Simulation summary

- Hf2ZrS3Te3 (P3m1): rVV10 atomic volume 27 Å^3/atom
- Nb2TiC3 (Immm): DFT (r2SCAN) atomic volume 11 Å^3/atom
- Fe4CoSiB2 (I4/mcm): DFT (r2SCAN) atomic volume 10 Å^3/atom
- RhPt3 (P4/mmm): DFT (r2SCAN) atomic volume 15 Å^3/atom
- Ba2CoTaO6 (I4/mmm): r2SCAN+U atomic volume 13 Å^3/atom
- perovskite-type CeRh3B: CHGNet 0.3.0 (machine-learned potential) atomic volume 15 Å^3/atom [experimental value: volume = 14.56 Å³/atom (diffraction)]
- IrTe2 (P2/m): DFT (LDA) atomic volume 23 Å^3/atom [experimental value: IrTe2 (C2): volume = 23.77 Å³/atom (100 K, diffraction)]
- Rb4MoS4 (P-43m): DFT (PBEsol) atomic volume 32 Å^3/atom
- Na3Nd2PmTe6 (C2/m): r2SCAN+rVV10 atomic volume 33 Å^3/atom
- PbMn24Si7O32F16 (Cm): r2SCAN+U atomic volume 12 Å^3/atom
- Hf2Ti3Ga4 (P2_1/c): DFT (r2SCAN) atomic volume 17 Å^3/atom
- L12 PtAu3 (Pm-3m): MACE-MPA-0 (machine-learned potential) atomic volume 17 Å^3/atom
- AgTeO3 (P2_1/m): hybrid DFT (HSE06) atomic volume 14 Å^3/atom
- La6PdGa3 (Pnnm): DFT (r2SCAN) atomic volume 29 Å^3/atom
- YbPdSb (F-43m): DFT (r2SCAN) atomic volume 24 Å^3/atom [experimental value: volume = 22.42 Å³/atom (diffraction)]
- WRuCo2 (I-4m2): HSE12s (remark: doubtful) atomic volume 13 Å^3/atom
- durangite (NaAl(AsO4)F): r2SCAN+rVV10 atomic volume 11 Å^3/atom [experimental value: volume = 10.93 Å³/atom (diffraction)]
- Cd2HgZn3O6 (P3m1): hybrid DFT (HSE06) atomic volume 14 Å^3/atom
- BaSrNBr (R3m): LAK atomic volume 27 Å^3/atom
- Nb2S (P4/nmm): r2SCAN+D4 atomic volume 17 Å^3/atom
- Cu2In (P4/nmm): hybrid DFT (HSE06) atomic volume 16 Å^3/atom
- Hf2RuRh (Fm-3m): DFT (PBEsol) atomic volume 17 Å^3/atom
- BaZrO2 (Pma2): DFT (r2SCAN) atomic volume 19 Å^3/atom
- Hf2Zr2NbS10 (P3m1), P = 1 GPa: r2SCAN+D3(BJ) atomic volume 21 Å^3/atom
- Be2Si2P3As (C2): DFT (r2SCAN) atomic volume 17 Å^3/atom
- Ca2AuAl7 (P-4m2): MACE-MPA-0 (machine-learned potential) atomic volume 21 Å^3/atom
- Y2Hf3ScRh6 (I4mm): PET-OMat-S (machine-learned potential) atomic volume 18 Å^3/atom
- Al3InSe4 (Pm-3m), uniaxial strain ε = +0.8% along [110]: DFT (PBEsol) atomic volume 21 Å^3/atom
- Au7Zn2Ga2 (C2/m): DFT (r2SCAN) atomic volume 18 Å^3/atom
- Cu2NiMn3O8 (R-3m): r2SCAN+U atomic volume 10 Å^3/atom
- Rb2PtCl4F2 (I4/mmm): r2SCAN+rVV10 atomic volume 24 Å^3/atom
- BaGe3Te4 (Pm): rVV10 atomic volume 33 Å^3/atom